Calculated properties

* kagome Fe3Sn2: DFT (r2SCAN) vibrational free energy (50 K) 29 meV/atom, vibrational free energy (100 K) 25 meV/atom, vibrational free energy (200 K) 5 meV/atom, vibrational free energy (298 K) -25 meV/atom, vibrational free energy (600 K) -163 meV/atom, vibrational free energy (1000 K) -405 meV/atom
* K3B6O10Cl (R3m): DFT (r2SCAN) powder d 0.75 pm/V, largest d with pump and harmonic polarised alike 1.06 pm/V, Miller ratio 0.266 pm/V
* Cd2SnO4 (Pbam): DFT (PBEsol) lattice constant a 5.571 Å, lattice constant b 9.930 Å, lattice constant c 3.199 Å [observed: a = 5.546, b = 9.888, c = 3.193 Å (diffraction, on the paper's own axes)]
* Sc5Co2IrIn2 (P4/mbm): DFT (r2SCAN) electrons per atom (filled shells, In 5s) 1.2, band centre from the Fermi level (filled shells, In 5s) -5.91 eV, electrons per atom (filled shells, In 5p) 2.6, band centre from the Fermi level (filled shells, In 5p) -2.52 eV
* Sr2ZrGeO6 (Fm-3m): DFT (r2SCAN) bulk over shear modulus 1.69, longitudinal sound speed 7.52 km/s, transverse sound speed 4.33 km/s, mean sound speed 4.80 km/s, Debye temperature 617 K, minimum lattice thermal conductivity 1.7 W/(m K)
* Y4SbTe3 (I4/mmm): r²SCAN+rVV10 plasma frequency 4.72 eV, rms Fermi velocity 7.17 ×10⁵ m/s, resistivity times mean free path 16.7 ×10⁻¹⁶ Ω m², lowest plasma frequency 3.73 eV, highest plasma frequency 5.14 eV, resistivity times mean free path along best axis 14.5 ×10⁻¹⁶ Ω m²
* amorphous scandium-oxygen (40 at.% Sc and 60 at.% O), interstitial nitrogen, mean over sites: DFT (r2SCAN) (remark: the same calculation in HSE06 failed its lab check; a learned potential made the glass) transition level above valence band (+1/0) 1.64 eV, transition level above valence band (0/-1) 1.87 eV, transition level above valence band (-1/-2) 2.43 eV, transition level above valence band (-2/-3) 1.94 eV, transition level above valence band (+1/-1) 1.76 eV, transition level above valence band (0/-2) 2.15 eV
* Co2NiGe (P4/mmm): DFT (r2SCAN) width of hyperbolic range 0.00 eV, mean interband ε2 from 800 to 2500 nm 43
* B20 PtAl (P213), Mn substituting for Pt, 12.5% Mn: DFT (PBEsol) lattice constant a 4.871 Å, mean distance from the doped site to its 7 nearest neighbours 2.660 Å, change in volume per atom 0.138 %
* La2RuPtAl2 (Pmc21), (001) face: DFT (r2SCAN) surface energy 1.17 J/m²
* SrAlF6 (Fm-3m): DFT (r2SCAN) electrons per atom (filled shells, Al 3p) 0.4, band centre from the Fermi level (filled shells, Al 3p) -2.72 eV, electrons per atom (filled shells, F 2p) 5.6, band centre from the Fermi level (filled shells, F 2p) -1.51 eV
* Li2Ba2CeS5 (C2/m): DFT (r2SCAN) electron mass (along b) 8.0 m_e
* BaAlGe (P63/mmc): DFT (r2SCAN) reflectance (450 nm) 34 %, reflectance (550 nm) 42 %, reflectance (633 nm) 41 %, reflectance (650 nm) 40 %
* 3R-cuprous ferrite: r²SCAN+U+rVV10 formation energy -1.27 eV per atom [observed: formation enthalpy -122.5 kcal/mol (298 K)]
* CuAuIn2Te2Se2 (C2): r²SCAN+rVV10 volume 28.4 Å³ per atom
* CaPt4Ga2 (P42/mnm): DFT (r2SCAN) reflectance (450 nm) 54 %, reflectance (550 nm) 56 %, reflectance (633 nm) 53 %, reflectance (650 nm) 54 %
* YRhBi (F-43m): DFT (r2SCAN) mean Bader charge (Y) 1.69 e, mean Bader charge (Rh) -1.24 e, mean Bader charge (Bi) -0.45 e
* Zn2GeSiP4 (I-4), at 600 K: DFT (r2SCAN) lattice thermal conductivity 14 W/(m K), isotopically pure lattice thermal conductivity 14 W/(m K), lattice thermal conductivity in 100 nm grains 4.9 W/(m K), lattice thermal diffusivity 6.7 mm²/s, isochoric heat capacity 2.05 MJ/(m³ K), heat capacity weighted anharmonic linewidth percent of frequency 1.7
* ZnAl2GeN4 (Pmn21): a fit to the RPA's screening (on r²SCAN's bands) inverse range of the screening 1.40 Å⁻¹
* In4Pb3GeTe4 (Pm): r²SCAN+D3(BJ) (remark: doubtful: the cell and its end members may not have kept one structure) energy of mixing from InGeTe and InPbTe in the R-3m structure 0.476 meV/atom
* Mg3Pd2Al (Fd-3m): DFT (r2SCAN) field gradient Vzz (Mg) -1.76 ×10²¹ V/m², field gradient's asymmetry (Mg) 0.39, quadrupole coupling size (Mg) 8.46 MHz, highest NQR line (Mg) 2.47 MHz, field gradient Vzz (Pd) -6.41 ×10²¹ V/m², field gradient's asymmetry (Pd) 0.00
* Ag2HgGeS2Te2 (Fmm2): DFT (PBEsol) density of states within about 0.4 eV of the Fermi level 0.139 states/eV per atom
* BaOs2Si2 (Fddd): DFT (r2SCAN) formation energy -0.54 eV per atom
* MnCo2As (Fm-3m), (110) surface: DFT (r2SCAN) work function 4.44 eV
* Ta4MnCo (I422): DFT (PBEsol) volume 15.3 Å³ per atom
* MoMnAs (P-43m): PBEsol+DMFT largest lasting moment of a d shell in the paramagnet 0.127 μB, largest instantaneous moment of a d shell 1.936 μB, mass enhancement of the quasiparticles 1.230
* orthorhombic perovskite-structured NaTaO3 (120) with a V (110) overlayer: r²SCAN+rVV10 (remark: this method failed a lab check: a work of adhesion's change between two substrates) work of separation 2.11 J/m², work of adhesion (at most twice the metal's surface energy) 2.11 J/m², contact angle 106 degrees
* Pd2AgB (R3m): DFT (r2SCAN) volume 14.1 Å³ per atom
* CaHf(SO4)3 (R3c): DFT (r2SCAN) energy above hull 0.0 meV/atom, cohesive energy 5.20 eV/atom, density 3.09 g/cm³, formation energy with spin-orbit coupling -2.175 eV/atom
* MgBe2Te3 (Cc): r²SCAN+D3(BJ) volume 25.5 Å³ per atom
* VO2(IO3) (Cc): r²SCAN with spin–orbit coupling valence spin splitting 0.00 meV, conduction spin splitting 4 meV, conduction spin splitting coefficient α 0.06 eV Å
* Na3Sr3Sb2Bi (P-62m): DFT (r2SCAN) mean electron effective mass 0.15 electron masses